First-principles data

[r2SCAN] MgZnSnO4 (Cm): lattice constant a = 10.53 Å, lattice constant b = 6.045 Å, lattice constant c = 6.150 Å
[r2SCAN] ZrRu2Si (Fm-3m), at 3 GPa: lattice constant a = 6.155 Å, density = 9.157 g/cm³, mean distance to the nearest neighbour = 2.665 Å, shortest distance from Ru to its first shell of neighbours = 2.665 Å, longest distance from Ru to its first shell of neighbours = 2.665 Å, change in volume = -1.221 %
[r2SCAN] CA2 (C2/c): lattice constant a = 12.842 Å, lattice constant b = 8.872 Å, lattice constant c = 5.448 Å, cell angle β = 106.42 degrees; vs observed: a = 12.894, b = 8.89, c = 5.449 Å (powder, X-ray diffraction, on the paper's own axes)
[r2SCAN] L12 FePd3 (Pm-3m), Cd substitutional on Fe (Cd_Fe), site fraction 1/8: lattice constant a = 3.876 Å, mean distance from the doped site to its 12 nearest neighbours = 2.802 Å, change in volume per atom = 1.206 %
[r2SCAN+rVV10] Pb2SnBr6 (R-3m), at a pressure of 1 GPa: lattice constant a = 4.323 Å, lattice constant c = 54.98 Å, density = 5.668 g/cm³, mean distance to the nearest neighbour = 3.006 Å, shortest distance from Br to its first shell of neighbours = 2.981 Å, longest distance from Br to its first shell of neighbours = 3.019 Å
[PBE] cubic perovskite rubidium manganese trifluoride: lattice constant a = 4.301 Å; vs observed: a = 4.25 Å
[r2SCAN] SrAu10Zn2 (P-1): lattice constant a = 5.502 Å, lattice constant b = 6.942 Å, lattice constant c = 7.432 Å
[rVV10] SnGe6Se3Te4 (Cm): lattice constant a = 7.285 Å, lattice constant b = 4.201 Å, lattice constant c = 25.62 Å